Computed values

| Crystal | Symmetry | Case | Method | Result | measured |
|---|---|---|---|---|---|
| C11b Ti2Pd | - | -0.75% [100] uniaxial strain | r²SCAN | volume 15.9 Å3/atom | unstrained Ti2Pd (I4/mmm): volume = 16.00 Å³/atom (diffraction) |
| Cs2KGeBr5 | Cmc21 | - | r2SCAN+rVV10 | formation energy from the elements -1.54 eV per atom | - |
| Ca3Sn2PbTe6 | C2/m | - | r²SCAN | softest optical mode frequency at q = 0 (negative if unstable) -35.19 cm⁻¹ | - |
| SrHfO3 | P4mm | - | PBE0 | total magnetic moment per atom 0.00 μB/atom | - |